Simulation summary

DFT-LDA run on MnRh4 (space group I4/m, no. 87) (remark: not the ground state) finished: net spin moment = 0.5 μ_B/atom
r²SCAN run on YScHfO5 (space group Cc, no. 9) finished: net spin moment = 0.0 μ_B/atom
r2SCAN+U run on Li2MnF5 (space group C2/c) finished: net spin moment = 0.0 μ_B/atom
r2SCAN+U run on BaLa2CoO5 (space group Immm, no. 71) finished: net spin moment = 0.0 μ_B/atom
optB88-vdW run on Co2B (space group I4/mcm, no. 140), under an applied pressure of 8 GPa finished: net spin moment = 0.6 μ_B/atom [experiment: Co2B (Al2Cu type, I4/mcm) at ambient pressure: saturation moment per atom 0.507 μB (bulk magnetic measurements)]
GGA-PBEsol run on TiVSi4 (space group F222) finished: net spin moment = 0.0 μ_B/atom
HSE run on KTiO(OH)3 (space group R-3, no. 148) finished: net spin moment = 0.0 μ_B/atom
r2SCAN+U run on Tl2BiFeO6 (space group C2/c, no. 15) finished: net spin moment = 0.0 μ_B/atom
r²SCAN run on TlCuMnS2 (space group I-4m2, no. 119) finished: net spin moment = 0.0 μ_B/atom
r²SCAN run on K3Sb7O9S3 (space group P63) finished: net spin moment = 0.0 μ_B/atom
r²SCAN run on Rb2PdO2 (space group Immm, no. 71) finished: net spin moment = 0.0 μ_B/atom
DFT-LDA run on Cu2Sb-type MnAlGe, (110)-plane biaxial strain: +2%, cell clamped out of plane finished: net spin moment = 0.7 μ_B/atom [experiment: MnAlGe (P4/nmm): net moment 0.567 μB/atom (extrapolated to 0 K, by magnetisation measurements, on a single crystal)]
DFT-LDA run on CrPbS2 (space group R-3m, no. 166) finished: net spin moment = 0.7 μ_B/atom
r2SCANh run on LaZrSbO6 (space group P312) finished: net spin moment = 0.0 μ_B/atom
HSE06+D3(BJ) run on Hf2VSSe5 (space group P3m1) finished: net spin moment = 0.1 μ_B/atom
r2SCAN+U run on SrFeRuO6 (space group P312, no. 149) finished: net spin moment = 0.0 μ_B/atom
r²SCAN run on LaMnFeC2 (space group I-4m2) finished: net spin moment = 0.5 μ_B/atom
LDA+U+SOC run on AmOBr, sheet finished: net spin moment = 1.9 μ_B/atom
r2SCAN+rVV10 run on KNpSnBr6 (space group P-31c, no. 163) finished: net spin moment = 0.4 μ_B/atom
r2SCAN+U run on CuAs2O6 (space group C2/m, no. 12) finished: net spin moment = 0.0 μ_B/atom
r2SCAN+U run on Sr10Fe5WMo4O30 (space group P-1) finished: net spin moment = 0.4 μ_B/atom
r²SCAN run on ZrNi4P2 (space group P42/mnm) finished: net spin moment = 0.0 μ_B/atom
BLYP run on CuCo2Sn (space group P4/mmm, no. 123) finished: net spin moment = 0.3 μ_B/atom
r²SCAN run on Mn2Rh (space group I4/mmm, no. 139) finished: net spin moment = 0.0 μ_B/atom
r²SCAN run on Co3Pt2Ga8 (space group Cmmm, no. 65) finished: net spin moment = 0.0 μ_B/atom
r2SCAN+U run on Ba2SrCr2O8 (space group P1) finished: net spin moment = 0.2 μ_B/atom
r2SCANh run on LaYTi2O5S2 (space group I4mm) finished: net spin moment = 0.0 μ_B/atom
r²SCAN run on VCrMn3 (space group Cmcm, no. 63) finished: net spin moment = 0.0 μ_B/atom
r²SCAN run on Ag3CdF6 (space group P21/c, no. 14) finished: net spin moment = 0.0 μ_B/atom
r²SCAN run on Sc7Ge2Te2 (space group Imm2, no. 44) finished: net spin moment = 0.0 μ_B/atom
PBEsol+SOC run on Ge2MoSiO6 (space group R3, no. 146) finished: net spin moment = 0.2 μ_B/atom
r2SCAN+U run on KFe2O4(O2) (space group P-1, no. 2) finished: net spin moment = 0.0 μ_B/atom